First-principles data

rVV10 predicts that monoclinic C<sub>2</sub>N<sub>2</sub>O<sub>6</sub>Se<sub>2</sub> [No. 15] (on the lattice of C2N2O6S2) has an effective mass of electrons of 0.77 m₀. SevenNet-l3i5 (machine-learned potential) gives monoclinic lithium trichlorostannate [No. 6] a ΔH<sub>f</sub> of -1.36 eV/atom. r²SCAN predicts that monoclinic RbPuO<sub>4</sub> [No. 14] has a density of states effective mass for electrons of 5.8 m₀, an effective density of states in the conduction band at 300 K of 3.5e+20 per cm³, a splitting between the lowest CB and the next like-spin CB of 0.00 eV, an energy separation to the opposite-spin conduction band minimum of 0.03 eV, a hole eff. mass of 12 m₀ and a hole density-of-states effective mass of 13 m₀. r²SCAN predicts that rhombohedral Sr<sub>3</sub>SmRhO<sub>6</sub> [No. 167] (at 300 K) has a lattice thermal conductivity of 4.8 W m⁻¹ K⁻¹, a monoisotopic lattice thermal conductivity of 4.8 W m⁻¹ K⁻¹, a lattice thermal conductivity at a grain size of 100 nm of 3.5 W m⁻¹ K⁻¹, a phononic thermal diffusivity of 2.0 mm²/s, a C<sub>V</sub> per unit volume of 2.40 MJ/(m³ K) and a heat-capacity-weighted mean anharmonic linewidth relative to frequency (%) of 1.9. r²SCAN with HSE06 band edges gives O-site N (N<sub>O</sub>) in monoclinic Zr(PO<sub>4</sub>)F [No. 15] (site 8f at 0.16 0.01 0.41) a PL band width W(300 K) for electron capture by the 0 state of 0.87 eV. HSE06 gives monoclinic K<sub>2</sub>LaBiSe<sub>4</sub> [No. 10] a mean atomic volume of 31.5 A^3/atom. PBEsol gives triclinic WNbRuNi [No. 2] a mean atomic volume of 14.1 A^3/atom. GW (G0W0@r²SCAN) predicts that tetragonal MgBeSn<sub>2</sub>P<sub>4</sub> [No. 82] has a computed minimum direct band gap of 2.09 eV, a quasiparticle renormalization factor Z at the VBM of 0.76, a quasiparticle weight at the conduction band minimum of 0.78, a computed band gap including spin-orbit coupling of 2.02 eV and a computed spin-orbit-corrected direct band-gap energy of 2.07 eV. r²SCAN gives tetragonal TiNbMoAl [No. 99] a mean atomic volume of 16.4 A^3/atom. LDA gives cubic MoPt<sub>3</sub> [No. 221] (on the lattice of CrPt3) (remark: doubtful) a minimum optical phonon frequency ω<sub>min</sub> at the Γ point (imaginary modes negative) of 124.6 1/cm. PET-OMat-S+D3(BJ) (machine-learned potential) predicts that Rb4SeTe [R-3m] (remark: without LO-TO splitting) has a highest optical phonon frequency at Γ of 104 1/cm. r²SCAN gives TaMoAs2 [Imm2] a polycrystalline shear wave velocity of 3.167 km s⁻¹ and a Debye temperature from elastic wave velocities of 409.6 K. r²SCAN predicts that monoclinic Hf<sub>4</sub>GeSe<sub>5</sub> [No. 12] has an unscreened free-electron (Drude) plasma energy of 3.32 eV, a minimum unscreened plasma energy over polarizations of 2.02 eV, an energy of the lowest-lying plasmon of 19.29 eV, a solar absorptance α<sub>s</sub> (opaque) of 61 %, a luminous transmittance of a 10 nm thick film of 41 % and a spectral width of the hyperbolic regime of 0.32 eV. r²SCAN+rVV10 shifted to the HSE06 gap gives trigonal RbCdAsCl<sub>6</sub> [No. 149] a refractive index for 589 nm light polarised normal to the c axis of 1.95 and a refractive index n in the crystallographic c direction at λ = 589 nm of 1.93. r²SCAN+rVV10 with HSE06 band edges gives Se-site N (N<sub>Se</sub>) in triclinic Ba<sub>2</sub>YAlSe<sub>5</sub> [No. 2] (site 2i at 0.21 0.41 0.93, in the growth that favours it most) (remark: further charges may be stable) a formation energy in the +1 charge state with the Fermi level at the valence band maximum of 2.79 eV and a formation energy in the -1 charge state with the Fermi level at the valence band maximum of 4.18 eV. r²SCAN+rVV10 predicts that orthorhombic Cs<sub>2</sub>PdCl<sub>2</sub>F<sub>2</sub> [No. 65] has a V<sub>zz</sub> at the Cs nucleus of 7.81 ×10²¹ V/m², an EFG asymmetry parameter η at the Cs site of 0.26, a magnitude of the Cs quadrupole coupling constant of 0.647 MHz, a highest Cs NQR frequency of 0.138 MHz, a V<sub>zz</sub> at the Cl nucleus of 17.3 ×10²¹ V/m² and an EFG asymmetry parameter η at the Cl site of 0.06. r²SCAN predicts that KTh2V3O12 [C2/c] has a 3d orbital population per V atom (occupied states) of 2.9, a barycentre of the filled part of the V 3d band referenced to the valence band edge E<sub>v</sub> of -3.00 eV, a 2p orbital population per O atom (occupied states) of 4.7 and a barycentre of the filled part of the O 2p band referenced to the valence band edge E<sub>v</sub> of -1.97 eV. a dielectric-dependent hybrid + spin-orbit coupling predicts that the junction between β-Al<sub>0.25</sub>In<sub>0.5</sub>Ga<sub>1.25</sub>O<sub>3</sub> and β-Al<sub>1.25</sub>In<sub>0.5</sub>Ga<sub>0.25</sub>O<sub>3</sub> (substrate: β-Al<sub>0.25</sub>In<sub>0.5</sub>Ga<sub>1.25</sub>O<sub>3</sub>(010)) has a ΔE<sub>c</sub> (second layer relative to the first layer) of 0.663 eV, a computed band gap E<sub>g</sub> of the first layer of 4.544 eV and a computed band gap E<sub>g</sub> of the second layer of 5.431 eV. r²SCAN+rVV10 with HSE06 band edges predicts that I-42m Cu2WS4(001) on Pnma NdScO3(100) (remark: 4f levels left out) has a ΔE<sub>v</sub> (film relative to the substrate) of 0.65 eV and a ΔE<sub>c</sub> (film relative to the substrate) of -3.17 eV. PBEsol predicts that Ta5Cd2C3 [R-3m] has a mean atomic volume of 14.4 A^3/atom. PBEsol predicts that the (105) surface of LaOsGe3 [I4mm] has a surface energy of 1.45 J/m^2. r²SCAN gives orthorhombic calcium zirconium oxide [No. 63] a distance to the convex hull of 57 meV per atom, a cohesion energy of 6.80 eV/atom and a crystal density of 4.71 g/cm^3. Experimentally, CaZrO3 (perovskite type, Pnma) has a density of 4.621 g/cm³ (X-ray cell volume). r²SCAN+rVV10 predicts that a film of cubic GaN(110) on cubic C(110) has a minimum interfacial distance of 1.50 Å. HSE06 gives tetragonal W<sub>3</sub>GeSi<sub>5</sub> (110) [No. 107] (9.1 Å film) a computed VBM–CBM gap of 0.00 eV. r²SCAN + spin-orbit coupling gives trigonal copper gallium selenide [No. 156] (remark: The undoped crystal's own electrons and holes change the coefficient by 10 μV/K or more up to 10²⁰ per cm³ at 300 K, up to 10²¹ at 600 K and up to 10²¹ at 900 K, and the second set's often at heavier doping and lower temperature too. Those values, of which some even have their sign reversed, hang on the overlap, and on giving electrons and holes the same relaxation time. r2SCAN can close a real gap. HSE06 gives these bands no gap) a Seebeck coefficient at zero doping and T = 300 K of -29 μV K⁻¹, a Seebeck coefficient at zero doping and T = 600 K of -22 μV K⁻¹ and a Seebeck coefficient at zero doping and T = 900 K of -29 μV K⁻¹. HSE06 gives a (100)-oriented slab of LaIrSn<sub>3</sub> (about 10 Å thick (on the ordered crystal's own axes), with Cd for the outermost Sn) a density of states N(E) averaged over approximately E<sub>F</sub> ± 0.2 eV of 0.346 states/eV per atom. HSE06 predicts that monoclinic GaSbO<sub>3</sub> [No. 9] has a computed VBM–CBM gap of 3.42 eV. HSE06 gives tetragonal Ag<sub>2</sub>Cu [No. 140] a minimum optical phonon frequency ω<sub>min</sub> at the Γ point (imaginary modes negative) of 54.22 1/cm. r²SCAN + spin-orbit coupling predicts that electron carriers in monoclinic In<sub>3</sub>SbS<sub>6</sub> [No. 11] has a thermoelectric power (TEP) at 900 K with doping of 1e+18 per cubic centimetre of -703 μV K⁻¹, a thermoelectric power (TEP) at 900 K with doping of 1e+19 per cubic centimetre of -504 μV K⁻¹, a thermoelectric power (TEP) at 900 K with doping of 1e+20 per cubic centimetre of -308 μV K⁻¹ and a thermoelectric power (TEP) at 900 K with doping of 1e+21 per cubic centimetre of -130 μV K⁻¹. r²SCAN+rVV10 gives a film of tetragonal GeO<sub>2</sub>(110) on CuAlSe<sub>2</sub>(101) a work per unit area to separate the interface into two free surfaces of 1.10 J/m^2, a minimum interfacial distance of 1.87 Å and an interface dipole (ID) of 0.03 eV. r²SCAN gives tetragonal Ba<sub>2</sub>HfTiO<sub>6</sub> [No. 99] a mean Bader effective charge Q<sub>B</sub> of Ba of 1.58 e, a mean Bader effective charge Q<sub>B</sub> of Hf of 2.66 e, a mean Bader effective charge Q<sub>B</sub> of Ti of 2.31 e and a mean Bader effective charge Q<sub>B</sub> of O of -1.35 e. r²SCAN gives orthorhombic CuHgSI [No. 33] a mean atomic volume of 26.5 A^3/atom. Experiment gives CuHgSI (Pna21) a volume of 26.18 Å³/atom (diffraction).